Simulation summary

## LuYO3 [#156]
PBEsol results
elastic Debye temperature: 349.4 K

## AlN [F-43m]
LDA results
bulk modulus: 211 GPa
measured: AlN (wurtzite, P63mc): bulk modulus = 211 GPa

## ZnPdCl5 [#82]
PBE results
density: 3.62 g/cm³
energy above competing phases: 46 meV/atom
cohesive energy: 2.41 eV/atom
states at Fermi level: 0.10 per eV per atom

## 1T-SnS2, two-dimensional crystal, 4L
PET-OMat-S+D3(BJ) (machine-learned potential) results
cleavage energy: 0.33 J/m2

## Ag4CuInSn2 [#6], under biaxial strain of -1% in the (010) plane
r2SCAN results
volume: 19.3 Å³/atom

## W3Ta [#131]
PBEsol results
lowest optical phonon at the zone centre (negative if imaginary): 102.5 cm⁻¹
resistivity from phonons at 300 K (in the basal plane): 26.19 μΩ cm
resistivity from phonons at 300 K (along c): 27.92 μΩ cm
electron-phonon coupling constant λ: 0.500
electrons' mean free path at 300 K: 5.421 nm

## Au2BeGaPb [#129]
PBEsol with the coupling to phonons results
Sommerfeld coefficient γ: 11.04 mJ/(mol K²)

## LiZrPb [#194]
r2SCAN results
density: 8.34 g/cm³
energy above competing phases: 27 meV/atom
cohesive energy: 3.72 eV/atom
states at Fermi level: 0.38 per eV per atom

## PrOCl [#129]
PBEsol results
volume: 17.8 Å³/atom
measured: volume = 18.63 Å³/atom (diffraction)

## rock-salt TiC [Fm-3m]
PBEsol results
energy of formation: -0.93 eV/atom
measured: formation enthalpy = -184.6 kJ/mol (298 K)

## ScInAl2O6 [#146]
revTPSS results
calculated band gap: 3.44 eV

## GdTa4Os5 [P2/m]
r2SCAN results
net moment: 0.72 μB/atom

## TaNbN2 [#187]
MACE-MPA-0 (machine-learned potential) results
remark: without LO-TO splitting
top optical phonon: 566 cm-1

## ErSc3O6 [#73]
r2SCAN results
volume: 12.5 Å³/atom

## HfPd [#63]
r2SCAN results
density: 12.80 g/cm³
energy above competing phases: -8 meV/atom
cohesive energy: 5.92 eV/atom
states at Fermi level: 0.57 per eV per atom

## NbFeAs [F-43m]
HSE06 results
calculated band gap: 1.35 eV

## PtMn3 [#221]
PBE results
net moment: 0.53 μB/atom

## Pt2Al3 [#164], under biaxial strain of +1.5% in the (0001) plane
MACE-MPA-0 (machine-learned potential) results
energy relative to the unstrained cell: 5.659 meV/atom
mean in-plane stress, positive in tension: 3.674 GPa

## TiMoRe2 [#225]
time-dependent LDA results
main peak of electron energy loss by TDDFT: 25.4 eV

## SrPt2 [Fd-3m]
PW91+SOC results
density of states within about 0.2 eV of the Fermi level: 0.663 states/eV per atom

## PtCoNi6 [#123]
LDA results
density of states within about 0.2 eV of the Fermi level: 1.508 states/eV per atom
spin polarisation near the Fermi level: -66.31 %
largest spin moment on one atom: 1.722 μB

## SrS5O16 [P1]
r2SCAN+rVV10 results
density: 2.66 g/cm³
energy above competing phases: 37 meV/atom
cohesive energy: 4.38 eV/atom

## La3CuGeO7 [#173]
HSE06 results
calculated least direct gap: 3.34 eV

## RbPb(CO3)F [#187]
G0W0 from r2SCAN results
calculated excess of the least direct gap over the band gap by G0W0, before the exciton: 0.46 eV